Computed values

- rocksalt strontium sulfide [Fm3̄m, No. 225]: HSE06+D3 calculated bandgap energy 3.4 eV [measured: band gap 4.1 eV]
- Ra4Mn3AmO12 [R-3m]: HSE06 calculated bandgap energy 2.8 eV
- Ta₂MoS₅Se [Cm, No. 8], 2D sheet, 1L: HSE06+D3(BJ) calculated bandgap energy 0.0 eV
- Ba2PdS3 [Immm]: HSE06 calculated bandgap energy 0.4 eV
- Cs₂BaNpSe₄ [P2/m, No. 10]: HSE06 calculated bandgap energy 1.8 eV
- Ir5Ga3 [Cmmm]: r2SCAN calculated bandgap energy 0.0 eV
- ordered Mg₂AgIn₀.₅Ga₀.₅S₄ [Amm2, No. 38]: PBEsol calculated bandgap energy 1.8 eV
- Rb₂AgCoO₄ [Amm2, No. 38]: HSE06 calculated bandgap energy 2.8 eV
- TlBiMg2O6 [R3]: HSE06 calculated bandgap energy 2.0 eV
- CaAuAs [P6̄m2, No. 187]: HSE12s calculated bandgap energy 0.0 eV
- K₃PO₃S [P2₁/m, No. 11]: r2SCAN calculated bandgap energy 4.6 eV
- Fe₄Ti₂O₉ [P1̄, No. 2]: r²SCAN+U calculated bandgap energy 1.0 eV